TlSe-type thallium indium diselenide | a Pourbaix diagram (r2SCAN, with tabulated energies of ions and oxides) | peak proportion of atoms other than oxygen and hydrogen passing into solution or the gas phase in the −0.7 to 0.7 V window at pH 7 75 % | volume ratio of oxygen-containing solid products to the parent phase at its least stable potential between −0.7 and 0.7 V at pH 7 0.6 | maximum Pourbaix decomposition energy at pH 7 from −0.7 to 0.7 V 0.60 eV atom⁻¹
LaBiOSe2 (P21/m) | a Pourbaix diagram (r2SCAN+rVV10, with tabulated energies of ions and oxides) | peak proportion of atoms other than oxygen and hydrogen passing into solution or the gas phase in the −0.7 to 0.7 V window at pH 7 75 % | volume ratio of oxygen-containing solid products to the parent phase at its least stable potential between −0.7 and 0.7 V at pH 7 0.0 | maximum Pourbaix decomposition energy at pH 7 from −0.7 to 0.7 V 0.54 eV atom⁻¹
Tl2CdSnSe4 (C2/c) | a Pourbaix diagram (r2SCAN+rVV10, with tabulated energies of ions and oxides) | peak proportion of atoms other than oxygen and hydrogen passing into solution or the gas phase in the −0.7 to 0.7 V window at pH 7 88 % | volume ratio of oxygen-containing solid products to the parent phase at its least stable potential between −0.7 and 0.7 V at pH 7 0.2 | maximum Pourbaix decomposition energy at pH 7 from −0.7 to 0.7 V 0.65 eV atom⁻¹